First-principles data

When rhombohedral Mn₄BiSe₈ (No. 166) is calculated with r2SCAN+rVV10, the computed energy gap including spin-orbit interaction is 0.00 eV.
We ran r2SCAN on tetragonal Mo₅W₄Ta (No. 123) and found that its single-crystal elastic constant C11 is 510 GPa, its single-crystal elastic constant C12 is 172 GPa, its single-crystal elastic constant C13 is 175 GPa, its single-crystal elastic constant C33 is 502 GPa, its single-crystal elastic constant C44 is 117 GPa and its single-crystal elastic constant C66 is 118 GPa.
When electrons in BaMg(CO3)2 (R-3c) is calculated with r2SCAN + SOC, the 300 K Seebeck coefficient when doped to 1e+18 carriers per cubic centimeter is -503 uV/K, the 300 K Seebeck coefficient when doped to 1e+19 carriers per cubic centimeter is -308 uV/K, the 300 K Seebeck coefficient when doped to 1e+20 carriers per cubic centimeter is -141 uV/K and the 300 K Seebeck coefficient when doped to 1e+21 carriers per cubic centimeter is -44 uV/K.
When MnSn2O6 (P42/mnm) (at 300 K) is calculated with r2SCAN+U, the 50% quantile of the κL-weighted phonon frequency distribution is 85 cm⁻¹ and the 90% quantile of the κL-weighted phonon frequency distribution is 204 cm⁻¹.
When the (0001) surface of NaBC (P63/mmc) is calculated with r2SCAN, the specific surface energy is 0.9 J/m².
We ran PBEsol on rhombohedral Ir₆TeS₃ (No. 146) and found that its volume per atom is 17 Å³/atom.
When tetragonal NiPd₄Fe₄Mn (No. 99) is calculated with PET-OMat-S (machine-learned potential), the C44 is 95.91 GPa, the Poisson's ratio (Hill) is 0.287, the speed of sound (longitudinal, polycrystalline) is 5.063 km/s, the transverse wave speed cT in a polycrystalline solid is 2.765 km/s and the ΘD (elastic) is 385.7 K.
We ran r2SCAN+rVV10 on a-Al₀.₅₃Si₀.₃₄Y₀.₁₃O₁.₆₇ (remark: a learned potential made the glass) and found that its dens. is 3.133 g/cm^3, its Young's modulus of elasticity is 107.542 GPa, its average cation coordination number is 4.511, its mean bond distance is 1.837 Å and its energy of formation is -3.204 eV per atom.
We ran r2SCAN on monoclinic Cu₃ZrGe₂ (No. 12) and found that its ε2 at 3 eV excluding the intraband (Drude) term is 16 and its ε2 at 5 eV excluding the intraband (Drude) term is 10.
We ran a hybrid's calculation of manganese's light (HSE06 ΔSCF on r2SCAN+U's structure, scaled to measurement) on NaCaAlSi2O7 (P21) and found that its Eem(Mn²⁺) is 2.061 eV.
When tetragonal In₅CoDy (No. 123) is calculated with r2SCAN, the Drude plasma frequency is 4.42 eV, the √⟨v_F²⟩ is 7.40 ×10⁵ m/s, the ρλ is 19.2 ×10⁻¹⁶ Ω m², the lowest free-carrier plasma energy is 3.48 eV, the maximum Drude plasma frequency is 4.83 eV and the electrical resistivity times electron mean free path (ρ·λ) for transport along the best axis is 16.3 ×10⁻¹⁶ Ω m².
We ran r2SCAN+rVV10 on rhombohedral K₂CsSbI₆ (No. 146) and found that its electric field gradient Vzz at Cs is 3.43 ×10²¹ V/m², its EFG asymmetry parameter η at the Cs site is 0.00, its abs(CQ) for Cs is 0.285 MHz, its frequency of the uppermost Cs NQR line is 0.061 MHz, its electric field gradient Vzz at Sb is -0.40 ×10²¹ V/m² and its EFG asymmetry parameter η at the Sb site is 0.00.